Table 8. First ionization potential of some elements
Element	IE (kJ/mol)
cerium	534
ruthenium	710
astatine	899
terbium	566
potassium	419
tungsten	759